According to HSE06, HfAg2As2O6 [C2/m, no. 12] has a calculated least direct gap of 3.91 eV, a calculated band gap with spin-orbit coupling of 3.03 eV and a calculated least direct gap with spin-orbit coupling of 3.91 eV.
According to r2SCAN+rVV10, Rb2GeTeS2 [C2/m, no. 12] has a calculated least direct gap of 1.92 eV and a calculated band gap with spin-orbit coupling of 1.66 eV.
According to HSE06, C16H18ClNO3 [P-1, no. 2] has a calculated least direct gap of 2.20 eV and a calculated band gap with spin-orbit coupling of 1.90 eV.
At the HSE06 level, ErHBrCl [P-3m1, no. 164] (remark: 4f levels left out) shows a calculated least direct gap of 5.02 eV.
According to HSE06, BaCmSi4N7 [P6_3mc, no. 186] has a calculated least direct gap of 3.84 eV and a calculated band gap with spin-orbit coupling of 3.53 eV.
At the HSE06 level, C16H28N2O16S2 [P-1, no. 2] shows a calculated least direct gap of 4.13 eV and a calculated band gap with spin-orbit coupling of 4.03 eV.
At the HSE06 level, CeBa2F8 [C2/m, no. 12] shows a calculated least direct gap of 4.05 eV and a calculated band gap with spin-orbit coupling of 3.95 eV.
At the G₀W₀@r2SCAN, plus r2SCAN's shift by spin-orbit coupling level, β-RuP4 [P-1] (on the r2SCAN structure) shows a calculated least direct gap of 1.81 eV. When it is measured, the band gap is 0.64 eV (h, triclinic, powder, 400 to 550 K, thermal gap, twice the resistivity activation energy, resistivity vs temperature).
At the HSE06 level, BaAg2GeSe2S2 [C2] shows a calculated least direct gap of 1.32 eV and a calculated band gap with spin-orbit coupling of 1.27 eV.
According to HSE06, Rb2Li2CoO4 [P-1] has a calculated least direct gap of 3.25 eV.
At the HSE06 level, NbCuNa2S4 [P-42m, no. 111] shows a calculated least direct gap of 3.18 eV and a calculated band gap with spin-orbit coupling of 3.00 eV.
At the HSE06 level, AgBa2O2Br [R-3m, no. 166] shows a calculated least direct gap of 4.00 eV and a calculated band gap with spin-orbit coupling of 3.95 eV.
At the HSE06 level, VCaNaO4 [Cmcm, no. 63] shows a calculated least direct gap of 5.34 eV.
At the HSE06 level, CaAl2Si2-type Cd2BaAs2 shows a calculated least direct gap of 0.98 eV and a calculated band gap with spin-orbit coupling of 0.89 eV. In experiments on it, the band gap is 0.4 eV (CaAl2Si2-type trigonal, ceramic, four-probe electrical resistivity versus temperature) and the band gap is 0.73 eV (powder, photoluminescence).
According to HSE06, C13H9ClFNO [Cc, no. 9] has a calculated least direct gap of 4.70 eV and a calculated band gap with spin-orbit coupling of 4.61 eV.
At the r2SCAN level, PbLi2GeSe4 [I-42m, no. 121] shows a calculated least direct gap of 2.04 eV and a calculated band gap with spin-orbit coupling of 1.16 eV.
At the HSE06 level, MoAgTlS4 [I-4, no. 82] shows a calculated least direct gap of 2.06 eV.
At the HSE06 level, SrZnFeP2O8 [P-1, no. 2] shows a calculated least direct gap of 3.82 eV.
According to HSE06, Cs3MoF6 [Fm-3m] has a calculated least direct gap of 3.74 eV.
At the r2SCAN+rVV10 level, C8H8O2 [P-1] shows a calculated least direct gap of 3.44 eV.
According to HSE06, Li7N2Cl [R-3m] has a calculated least direct gap of 2.59 eV and a calculated band gap with spin-orbit coupling of 2.49 eV.
According to B3LYP, triclinic WCuO4 [P-1, no. 2] (r2SCAN-optimized structure) has a calculated least direct gap of 3.59 eV.
According to HSE06, Pb4SF6 [R-3m, no. 166] has a calculated least direct gap of 2.98 eV.
At the HSE06 level, OsMg2Na3O6 [C2/m, no. 12] shows a calculated least direct gap of 2.92 eV.
At the HSE06 level, CdCu2SiTeS3 [Cm, no. 8] shows a calculated least direct gap of 1.80 eV, a calculated band gap with spin-orbit coupling of 1.70 eV and a calculated least direct gap with spin-orbit coupling of 1.74 eV.
According to HSE06, Ga2SrAs2 [P2/m, no. 10] has a calculated least direct gap of 0.87 eV.
According to r2SCAN+U, TaNpKO6 [Imma, no. 74] has a calculated least direct gap of 2.36 eV and a calculated band gap with spin-orbit coupling of 1.95 eV.
According to r2SCAN, K2HgN2O6 [C2/m, no. 12] has a calculated least direct gap of 3.63 eV and a calculated band gap with spin-orbit coupling of 3.40 eV.
According to HSE06, orthorhombic MnGdO3 has a calculated least direct gap of 1.83 eV.
At the r2SCAN+rVV10 level, C4H6N4O8 [P-1, no. 2] shows a calculated least direct gap of 3.79 eV.
At the r2SCAN+rVV10 level, Tl5YTe4 [C2/m] shows a calculated least direct gap of 1.02 eV and a calculated band gap with spin-orbit coupling of 0.09 eV.
At the r2SCAN+U level, AlCu2F6 [Pnnm, no. 58] shows a calculated least direct gap of 0.11 eV.